| Formula | Space group | System | Functional | Remark | Result | experimental value |
|---|---|---|---|---|---|---|
| NaC₉H₇O₇ | P1̄ | - | r2SCAN meta-GGA | - | minimum optical phonon frequency ω_min at the Γ point (imaginary modes negative) 56.23 cm-1; ⟨ε_∞⟩ 2.613; directionally averaged long-wavelength refractive index 1.616 | - |
| quartz (silicon dioxide) | P3₂21 | Hᵢ-C_Si associate | HSE06 hybrid DFT | - | metastable (1+/0) CTL above the VBM 5.07 eV; metastable (1+/0) CTL below the CBM 2.71 eV; metastable (0/1-) CTL above the VBM 4.83 eV; metastable (0/1-) CTL below the CBM 2.95 eV | - |
| SrAg₂F₆ | Cmcm | - | r2SCAN meta-GGA | - | Pugh's ratio B/G 3.05; longitudinal wave velocity 3.43 km s⁻¹; transverse acoustic velocity 1.64 km s⁻¹; v_m 1.84 km s⁻¹; Debye characteristic temperature 218 K; minimum lattice thermal conductivity κ_min 0.59 W m⁻¹ K⁻¹ | - |
| Co₃F₈·2H₂O | P1̄ | - | r2SCAN+U | - | formation energy relative to the convex hull 26 meV per atom; density 3.43 g/cm3 | - |
| CuScSnS₃ | P2₁/m | - | r2SCAN meta-GGA | - | energy separation between the two highest valence bands 0.13 eV | - |
| MnGa₂TeO₈ | Cmmm | T = 300 K | r2SCAN+U | - | cubic anharmonic force as a percentage of the harmonic force at classical thermal displacements 12; 4ph percentage of the scattering rate of heat-carrying modes 10; Wigner coherence term as a percentage of total κ_L 1 | - |
| Pm-3n Mo3Ga(111) on P63/mmc Ru(0001) | - | - | r2SCAN+rVV10 | - | work of interfacial separation 5.09 J/m^2; minimum distance across the interface d_min 2.49 angstrom; contact potential difference (CPD) -1.10 eV | - |
| KHoMo₂O₈ | Pbcn | - | r2SCAN meta-GGA | 4f levels left out | formation energy relative to the convex hull 0.0 meV per atom; density 4.72 g/cm3 | - |
| LiSrN | P4₂/mmc | p-type transport | HSE06+SOC | - | Seebeck coefficient at 600 K and a carrier concentration of 1e+18 cm⁻³ 658 μV/K; Seebeck coefficient at 600 K and a carrier concentration of 1e+19 cm⁻³ 460 μV/K; Seebeck coefficient at 600 K and a carrier concentration of 1e+20 cm⁻³ 266 μV/K; Seebeck coefficient at 600 K and a carrier concentration of 1e+21 cm⁻³ 104 μV/K | - |
| FeGe2 | I4/mcm | - | PBEsol+DMFT at 600 K with a fixed double counting, paramagnetic | - | energy gap from paramagnetic DMFT 0.0 eV; ratio of the DMFT effective mass to the band mass 2.62; electronic specific heat coefficient γ per formula unit from dynamical mean-field theory 32.7 mJ/(mol K²); maximum DMFT instantaneous local moment √⟨m_z²⟩ 1.90 Bohr magnetons; largest long-lived local moment of the paramagnet along a single axis from dynamical mean-field theory 0.93 Bohr magnetons | band gap 0 eV (metallic, no gap) |
| LiSr4Nb3O12 | Im-3m | - | mBEEF | - | conduction-band effective mass 0.86 m0 | - |
| Ga₁₀ON₈ | P3m1 | - | r2SCAN meta-GGA | - | cell volume per atom 12.1 Å^3/atom | - |
| Hf2N2O | I4/mmm | - | PET-MAD-S 1.6 (machine-learned potential) | - | minimum optical phonon frequency ω_min at the Γ point (imaginary modes negative) 157.5 cm-1; orientation-averaged phonon thermal conductivity at 300 K 18.25 W m⁻¹ K⁻¹; 300 K lattice thermal conductivity (LTC) transverse to the c axis 21.93 W m⁻¹ K⁻¹; κ_L along the c axis at 300 K 10.88 W m⁻¹ K⁻¹; directionally averaged lattice thermal conductivity at 300 K without isotope scattering 18.33 W m⁻¹ K⁻¹ | - |
| Li₂B₃O₄F₃ | P2₁2₁2₁ | - | r2SCAN meta-GGA | - | E_g (r2SCAN, no SOC) 7.26 eV | - |
| orthorhombic silicon(IV) selenide | - | -1.5% isotropic strain within the (001) plane | r2SCAN+D3(BJ) | - | cell volume per atom 27.1 Å^3/atom | unstrained SiSe2 (Ibam): volume 28.25 Å³/atom (diffraction) |
| Ce₂RhCuGe₄ | Amm2 | - | SevenNet-0 (machine-learned potential) | - | cell volume per atom 19.7 Å^3/atom | - |
| Zr₃Ni₈Cu | R3m | - | r2SCAN meta-GGA | - | R at λ = 450 nm 56 %; R at λ = 550 nm 60 %; R at λ = 633 nm 63 %; R at λ = 650 nm 64 % | - |
| Sr2LaIrO6 | R-3 | at 300 K | r2SCAN meta-GGA | - | phonon thermal conductivity (κ_ph) 1.9 W m⁻¹ K⁻¹; lattice thermal conductivity κ_l in the absence of isotopic disorder 1.9 W m⁻¹ K⁻¹; lattice thermal conductivity at a grain size of 100 nm 1.7 W m⁻¹ K⁻¹; phonon thermal diffusivity D_ph 0.80 mm²/s; C_V/V 2.36 MJ/(m³ K); C_v-weighted anharmonic phonon linewidth as % of frequency 4.9 | - |
| tetragonal TiAl(110) deposited on hexagonal AlB₂(101̄1) | - | - | r2SCAN+rVV10 | - | work of interfacial separation 2.91 J/m^2; minimum distance across the interface d_min 2.17 angstrom; contact potential difference (CPD) -0.28 eV | - |
| SrTlGaP₂ | C2/m | - | r2SCAN meta-GGA | - | density 5.625 g/cm3; mean NN distance 2.592 angstrom; a 17.72 angstrom; b-axis lattice constant 4.036 angstrom; unit-cell edge length c 7.064 angstrom; β angle of the conventional unit cell 98.00 ° | - |
| NASICON-type calcium zirconium phosphate | - | p-type transport | r2SCAN+SOC | The holes are so heavy that they may hop rather than move in bands, which the calculation assumes | highest power factor normalised by the relaxation time at 300 K 3.4 ×10¹⁰ W/(m K² s); highest power factor normalised by the relaxation time at 600 K 3.6 ×10¹⁰ W/(m K² s); highest power factor normalised by the relaxation time at 900 K 3.6 ×10¹⁰ W/(m K² s) | - |
| MgPd₃S₄ | I4/mmm | - | r2SCAN meta-GGA | - | net spin moment 0.00 μB per atom | - |
| CsRbPbSe2 | C2/m | - | r2SCAN+rVV10 | - | E_form -1.00 eV atom⁻¹ | - |
| Ag on BeTe(110) | - | - | r2SCAN meta-GGA | - | γ_int 0.777 J/m^2 | - |
| crystalline Os–a-Al₂O₃ interface, with 4.5 O/nm² at the interface | - | - | r2SCAN with HSE06 band edges | a learned potential made the glass; doubtful | p-type barrier height 3.048 eV | - |
| Sn4Bi | P21/c | - | r2SCAN+rVV10 | - | hyperbolic bandwidth 0.00 eV; average interband ε₂ between 800 and 2500 nm 100 | - |
| FePtPd₃Cu₃ | Pmm2 | - | SevenNet-0 (machine-learned potential) | - | B_0 155 GPa | - |
| ZrCoNiAl | F4̄3m | - | r2SCAN meta-GGA | - | magnetic moment at the Co site 1.47 Bohr magnetons; magnetic moment at the Ni site 0.65 Bohr magnetons | - |
| La2CuGaAl6 | P4mm | - | r2SCAN meta-GGA | - | per-atom electron population of the occupied Ga(4s) states 1.0; Ga 4s-band center vs. E_F (occupied states) -7.43 eV; per-atom electron population of the occupied Ga(4p) states 2.3; Ga 4p-band center vs. E_F (occupied states) -3.39 eV; per-atom electron population of the occupied Al(3p) states 2.1; Al 3p-band center vs. E_F (occupied states) -3.37 eV | - |
| CaLa₃Ir | P1̄ | - | r2SCAN meta-GGA | - | D(E_F) with spin-orbit interaction 0.98 per eV per atom; spin-orbit-corrected cohesive energy E_coh 4.39 eV atom⁻¹ | - |
| Mg₁₄SnSb | P6̄m2 | - | r2SCAN meta-GGA | - | shear modulus G 19.5 GPa; modulus of elasticity 50.9 GPa; negative ratio of transverse to axial strain 0.30; density 2.67 g/cm3; bulk modulus 43.2 GPa; universal anisotropic index 0.33 | - |
| TiNb₅ (100) | Cmmm | t_film = 4.6 Å | HSEsol | - | computed energy gap 0.00 eV | - |